compound; symmetry; case; functional; remark; result; expt.
CrLaCaO₄; Aem2; -; PBE; -; energy of formation -2.8 eV per atom; -
cesium hexafluorotantalate (CsTaF₆); R3̄; -; r²SCAN; -; energy of formation -3.5 eV per atom; -
SnPtZr; F4̄3m; -; r²SCAN; -; "density 10.14 g/cm³; energy above competing phases 815 meV/atom; cohesive energy 5.22 eV/atom"; -
LuRhIr2B2; Cmmm; -; r²SCAN+rVV10; -; "density 14.60 g/cm³; energy above competing phases 5 meV/atom; cohesive energy 7.11 eV/atom; states at Fermi level 0.31 per eV per atom"; -
BiSbSTe₂; -; ultrathin sheet, parallel bilayer, Te-on-Te stacking; PBE+D3(BJ); -; binding energy of the two layers 0.413 J/m²; -
Pb₃TlS₄; Fm3̄m; -; r²SCAN; -; energy of formation -0.6 eV per atom; -
ZnCdS2; P-4m2; -; PET-OMAD-S (machine-learned potential); -; "shear modulus (Hill average) 24.38 GPa; Young's modulus (Hill average) 65.27 GPa; highest zone-centre vibration of the computed cell 303.7 cm⁻¹; energy of mixing from ZnS and CdS in the F-43m structure 15.04 meV/atom; Poisson's ratio (Hill average) 0.338; longitudinal speed of sound in a polycrystal 4.659 km/s"; -
SrBiO2Cl; Cmcm; -; r²SCAN+D3; -; volume 20 Å³ per atom; -
carbon (C); -; ultrathin sheet, bilayer, parallel stacking, C above a hollow site; r²SCAN+rVV10; -; binding energy of the two layers 0.343 J/m²; -
Mg₂GeTe₄; Pnma; -; r²SCAN; -; energy of formation -0.6 eV per atom; -
Rh5Zn2GaB2; P4/mbm; -; a learned potential, quasi-harmonic to first order, on a structure that the potential relaxed and DFT didn't; -; thermal expansion along c at 300 K by a learned potential 7.6 10⁻⁶/K; -
FeBaO₃; P3̄m1; -; r²SCAN+U; -; "density 6.25 g/cm³; energy above competing phases 17 meV/atom; states at Fermi level 0.09 per eV per atom"; FeBaO3 (perovskite type): density = 6.303 g/cm³ (X-ray cell volume)
Pb₃Br₂Cl₄; P2₁2₁2₁; window: 120 400; r²SCAN+rVV10; -; "strongest Raman line between 120 and 400 cm⁻¹ 155 cm⁻¹; scattering efficiency of the strongest Raman line between 120 and 400 cm⁻¹ 268.3 10⁻⁹ per cm and steradian; scattering efficiency of all the Raman lines between 120 and 400 cm⁻¹, longitudinal ones aside 846.1 10⁻⁹ per cm and steradian; share of the strongest Raman line between 120 and 400 cm⁻¹ in the spectrum's area 17 %; highest vibration at Γ, without the longitudinal shift 210 cm⁻¹"; -
TiScB₂C; R3m; -; r²SCAN; -; "density 4.13 g/cm³; energy above competing phases 50 meV/atom; states at Fermi level 0.26 per eV per atom"; -
Sn₂AgPd₂Au; P3̄m1; -; PBEsol; -; energy of formation -0.3 eV per atom; -
IrAsP; P2₁/c; -; r²SCAN; -; net moment 0.0 μB per atom; -
PtBaGe₂; Cmcm; -; PBEsol with the coupling to phonons; -; Sommerfeld coefficient γ 7.84 mJ/(mol K²); -
AlBaGe; I4₁md; -; PBEsol; -; "density of states within about 0.2 eV of the Fermi level 0.658 states/eV per atom; Drude plasma energy (mean over directions) 3.143 eV; Drude plasma energy (in the basal plane) 3.292 eV; Drude plasma energy (along c) 2.823 eV; resistivity times mean free path, ρλ (mean over directions) 20.69 10⁻¹⁶ Ω m²; resistivity times mean free path, ρλ (in the basal plane) 19.45 10⁻¹⁶ Ω m²"; -
iron oxyhydroxide (FeO(OH)); I4₁md; -; r²SCAN; -; volume 10 Å³ per atom; FeO(OH) (Cmc21): volume = 9.31 Å³/atom (diffraction)
Ca2BiF7; I4/mmm; -; HSE06; -; net moment 0.0 μB per atom; -
V₂ZrHfN₄; Cmmm; -; PET-OMat-S (machine-learned potential); not the ground state; lowest optical phonon at the zone centre (negative if imaginary) -120.8 cm⁻¹; -
Mg₂SrP₂; P3̄m1; -; r²SCAN+rVV10; -; "density 2.86 g/cm³; energy above competing phases -130 meV/atom; cohesive energy 3.69 eV/atom"; -
Zn₂SeS; P3m1; superlattice, 4/4 stacking; PBEsol; -; calculated band gap 1.1 eV; -
γ-CuTi-type AgTi; -; (001) biaxial strain, ε = +1.5%; EAM (force field); -; "energy relative to the unstrained cell 1.591 meV/atom; mean in-plane stress, positive in tension 0.856 GPa"; -
ThMg₂SiN₄; I4̄2m; start: r²SCAN; GW (G₀W₀@r²SCAN); -; calculated band gap 4.5 eV; -
W₂Au₃Rb₇O₈; P3̄m1; -; r²SCAN+rVV10; -; volume 25 Å³ per atom; -
FeLi₂KF₆; R3; -; r²SCAN+U; -; volume 12 Å³ per atom; -
Ni₃Fe₂La; P6/mmm; -; r²SCAN; -; calculated band gap 0.0 eV; -
GaSc₂N₃; I4/mmm; -; LDA (VWN); -; mean electron mass 0.24 electron masses; -
Hf₂Ge; I4/mcm; -; PET-OMAD-S (machine-learned potential); -; "elastic constant C44 82.48 GPa; Poisson's ratio (Hill average) 0.251; longitudinal speed of sound in a polycrystal 4.160 km/s; transverse speed of sound in a polycrystal 2.397 km/s; elastic Debye temperature 297.8 K"; -
GeBiSbTe₄; -; V_{Te} (q = 0) center (next to 3 Ge) in a sheet, supercell size: 28 atoms, reference: pure elements; PBEsol; -; defect formation energy 1.8 eV; -
strontium hydride iodide (SrHI); P4/nmm; -; vdW-DF3-opt2; -; volume 25 Å³ per atom; volume = 26.91 Å³/atom (diffraction)